First-principles data

Q: What does DFT-r2SCAN give for antiperovskite La3InN?
A: The VRH Poisson's ratio is 0.232, the longitudinal sound speed in the polycrystalline material is 4.410 km/s, the transverse acoustic velocity v_T in polycrystalline form is 2.604 km/s and the Debye temperature from elastic constants is 285.8 K.

Q: What does DFT (LDA) give for bcc Mo?
A: The VRH Poisson's ratio is 0.310, the longitudinal sound speed in the polycrystalline material is 6.606 km/s, the transverse acoustic velocity v_T in polycrystalline form is 3.466 km/s and the Debye temperature from elastic constants is 467.4 K.
As measured, it has a Poisson's ratio of 0.3, a longitudinal speed of sound of 6.29 km/s (293 K), a transverse speed of sound of 3.35 km/s (polycrystal, 295 K) and a Debye temperature of 375 K (average value).

Q: What does DFT-PBEsol give for cubic RuCu2Al (F-43m)?
A: The VRH Poisson's ratio is 0.357.

Q: What does DFT-PBEsol give for zinc-blende CdSe (F-43m) (at 3 GPa)?
A: The VRH Poisson's ratio is 0.405, the longitudinal sound speed in the polycrystalline material is 3.747 km/s, the transverse acoustic velocity v_T in polycrystalline form is 1.495 km/s and the Debye temperature from elastic constants is 168.6 K.
In experiments on CdSe (P63mc) at ambient pressure, the Poisson's ratio is 0.37, the longitudinal speed of sound is 3.57 km/s (single crystal, low temperature, resonant Brillouin scattering), the transverse speed of sound is 1.54 km/s (300 K) and the Debye temperature is 180 K.